Simulation summary

With DFT-r2SCAN, we obtain for the Mössbauer hyperfine parameters of 99Ru in orthorhombic CoRuP (space group Pnma, no. 62) a Ru isomer shift relative to Ru metal of -0.64 mm/s, an eQV_zz(Ru) of -0.34 mm/s, a Ru-site V_zz of -4.41 ×10²¹ V/m² and a η of the EFG at Ru of 0.79. Calculations on monoclinic Ti3Ni5P4 (space group Pm, no. 6) with DFT-r2SCAN yield a CIELAB lightness of 76, an a* of -1, a b* (CIELAB color) of 3 and a C*_ab of 3. Calculations on tetragonal Au2Zn2Sn (space group P4/mbm, no. 127) with DFT-r2SCAN yield an ε″ (interband, 3 eV) of 7.1 and an ε″ (interband, 5 eV) of 3.6. Calculations on NiNTe (space group Immm) with r2SCAN+rVV10 yield a theoretical density of 5.30 g/cm³. With DFT-r2SCAN, we obtain for CoFe2Se4 (space group Cm) an E_form of -0.31 eV atom⁻¹. With r2SCAN+U, we obtain for tetragonal K4CuNp3O12 (space group I4/mmm, no. 139) a Np–O nearest-neighbor distance of 1.87 Å, a Cu–O nearest-neighbor distance of 2.14 Å and a K–O nearest-neighbor distance of 2.94 Å. Calculations on tetragonal CsLiHgTe2 (space group I-4m2, no. 119) with r2SCAN+rVV10 yield an effective mass of holes in the a–b plane of 1.2 m0 and a hole effective mass along [001] of 0.66 m0. Calculations on mobile electrons in orthorhombic CdSiAsP (space group I212121, no. 24) with HSE06 + SOC yield a peak τ-scaled power factor σS²/τ at 300 K under the constraint abs(S) ≥ 100 μV K⁻¹ of 5.3 ×10¹⁰ W/(m K² s) and a peak τ-scaled power factor σS²/τ at 600 K under the constraint abs(S) ≥ 100 μV K⁻¹ of 21 ×10¹⁰ W/(m K² s). With PET-OMat-S (machine-learned potential), we obtain for tetragonal CsBe4P3 (space group P4/mmm, no. 123) a mean atomic volume of 17.2 Å3/atom. Experimentally, unstrained BeO (P63mc) has a volume of 6.90 Å³/atom (diffraction). With DFT-r2SCAN, we obtain for wurtzite BeO (space group P63mc) (+1.2% uniaxial strain along [1-100]) a mean atomic volume of 6.9 Å3/atom. With r2SCAN + SOC, we obtain for cubic PaCu4Ag (space group F-43m, no. 216) a VB spin splitting of 150 meV and a conduction band spin-splitting energy of 20 meV. With DFT-r2SCAN, we obtain for Li3CuS2 (space group Ibam) an E_form of -1.18 eV atom⁻¹.